DFT results

monoclinic cobalt phosphosulfide (CoPS) [P21/c], (110) surface plane, slab thickness = 11.3 Å
functional: HISS
theoretical E_g: 0.6 eV
experiment: bulk CoPS (pyrite-type derivative, tetragonal): band gap 0.4 eV (298 K)

Ag2Zn2Ga [C2/c]
functional: DFT (r2SCAN)
theoretical E_g: 0.0 eV

Cs2Zn2SbP [P-6m2], P-6m2 order with 50% unlike pairs
functional: DFT (r2SCAN)
theoretical E_g: 0.4 eV

δ-gallium selenide [P63mc], shear strain of +1.2% between the [11-20] and [0001] directions
functional: HSE06+D3
theoretical E_g: 1.9 eV
experiment: GaSe (P63mc): band gap 3.0 eV (film, 2 layers, 77 K, scanning tunnelling spectroscopy)

Pt7SnSb2 [I4/mmm], (100) surface, 7.9 Å film
functional: hybrid DFT (HSE06)
theoretical E_g: 0.0 eV

hexagonal NbCu2 [P6/mmm]
functional: hybrid DFT (HSE06)
theoretical E_g: 0.0 eV

Cu2TeCl6 [R-3], sheet, 1 layer
functional: HSE06+D3
theoretical E_g: 2.9 eV

MnCo [Pm-3m], +2.4% biaxial strain in the (110) plane
functional: hybrid DFT (HSE06)
theoretical E_g: 0.0 eV

rhombohedral Sr3PuO6 [R-3]
functional: hybrid DFT (HSE06)
theoretical E_g: 2.8 eV

orthorhombic TaW3Se8 [Pmm2], -0.8% equibiaxial strain in (010)
functional: optB88-vdW
theoretical E_g: 0.0 eV

boron oxide-I
functional: GW (G₀W₀@r2SCAN)
theoretical E_g: 10.3 eV
experiment: band gap 9.0 eV (α, hexagonal)

tetragonal CuMg2InS4 [I-42m]
functional: hybrid DFT (HSE06)
theoretical E_g: 2.4 eV

rhombohedral Ca3GeSe2S2 [R-3m]
functional: G0W0 with spin-orbit coupling
theoretical E_g: 2.7 eV

33R-silicon carbide [R3m], P = 4 GPa
functional: hybrid DFT (HSE06)
theoretical E_g: 2.9 eV
experiment: SiC (33R, R3m) at ambient pressure: band gap 3.0 eV

monoclinic FrCuCl3 [C2/c]
functional: hybrid DFT (HSE06)
theoretical E_g: 2.7 eV

Sr3IrO6 [P21/c]
functional: DFT (r2SCAN)
theoretical E_g: 0.8 eV